{"compound": "Mg3Ge6P8", "space_group": "P4_332", "method": "r2SCAN", "formation energy relative to the convex hull [meV atom⁻¹]": 34, "atomization energy per atom [eV atom⁻¹]": 3.54, "density [g/cc]": 3.32}
{"compound": "Cs2LiCoH6", "space_group": "P-3m1", "method": "r2SCAN+rVV10", "bulk modulus K [GPa]": 22}
{"compound": "LaYZn2As2O2", "space_group": "P4mm", "system": "zinc vacancy", "method": "r2SCAN with HSE06 band edges", "remark": "further charges may be stable", "transition level (2-/0) above E_v [eV]": 0.14, "transition level (2-/0) below E_c [eV]": 1.43}
{"compound": "KAm(SO4)2", "space_group": "P-1", "method": "r2SCAN", "formation energy relative to the convex hull [meV atom⁻¹]": 9, "atomization energy per atom [eV atom⁻¹]": 4.78, "density [g/cc]": 4.90, "heat of formation with spin-orbit effects included [eV atom⁻¹]": -2.141}
{"compound": "NaPuMoO4(SeO4)", "space_group": "I-4", "method": "r2SCAN", "formation energy relative to the convex hull [meV atom⁻¹]": 55, "atomization energy per atom [eV atom⁻¹]": 5.00, "density [g/cc]": 6.02, "heat of formation with spin-orbit effects included [eV atom⁻¹]": -2.048}
{"compound": "BaBe2(BO3)2", "space_group": "Fddd", "method": "r2SCAN", "mean Bader charge on barium atoms [e]": 1.68, "mean Bader charge on beryllium atoms [e]": 1.76, "mean Bader charge on boron atoms [e]": 2.42, "mean Bader charge on oxygen atoms [e]": -1.67}
{"compound": "film of P-31m CaSb2O6 (11-20) on Pnma Ca2Sn (100)", "method": "r2SCAN+rVV10 with HSE06 band edges", "E_v(CaSb2O6) - E_v(Ca2Sn) [eV]": -3.76, "E_c(CaSb2O6) - E_c(Ca2Sn) [eV]": 0.67}
{"compound": "Ti9SnS16", "space_group": "P-3m1", "method": "r2SCAN", "formation energy [eV atom⁻¹]": -1.49}
{"compound": "TmCr4Al8", "space_group": "I4/mmm", "method": "r2SCAN", "N(E_F) [per eV per atom]": 0.29}
{"compound": "Ga4Al4TeSe7", "space_group": "P3m1", "method": "optPBE-vdW", "V/N [Å³ per atom]": 26.8}
{"compound": "Ni8AgCu3Sn4", "space_group": "P4/mmm", "system": "arsenic incorporated on the tin sublattice (next to 4 Ag, 2 Cu and 8 Ni), 1-in-8 replacement", "method": "r2SCAN+SOC", "average DOS within approximately ±0.4 eV of the Fermi level [states/eV per atom]": 0.549}
{"compound": "C5H5NOS", "space_group": "Pna2_1", "method": "r2SCAN+rVV10", "c-axis hole effective mass [m₀]": 4.8, "m_h* (∥ a) [m₀]": 8.5, "m*_h,b [m₀]": 12}
{"compound": "KCdSb", "space_group": "P4/nmm", "method": "r2SCAN+rVV10", "average atomic basin volume of potassium from Bader analysis [Å3]": 23.4, "average atomic basin volume of cadmium from Bader analysis [Å3]": 23.3, "average atomic basin volume of antimony from Bader analysis [Å3]": 47.4}
{"compound": "Nb3As", "space_group": "Pm-3n", "measured": "Nb3As (P42/n): volume = 17.22 Å³/atom (diffraction)", "method": "PBEsol", "V/N [Å³ per atom]": 16.4}
{"compound": "FeCo3(114) slab", "space_group": "Immm", "method": "r2SCAN", "γ_surf [J/m^2]": 2.53}
{"compound": "La2CuSbS6", "space_group": "P2_1/c", "method": "r2SCAN", "bulk modulus K [GPa]": 72}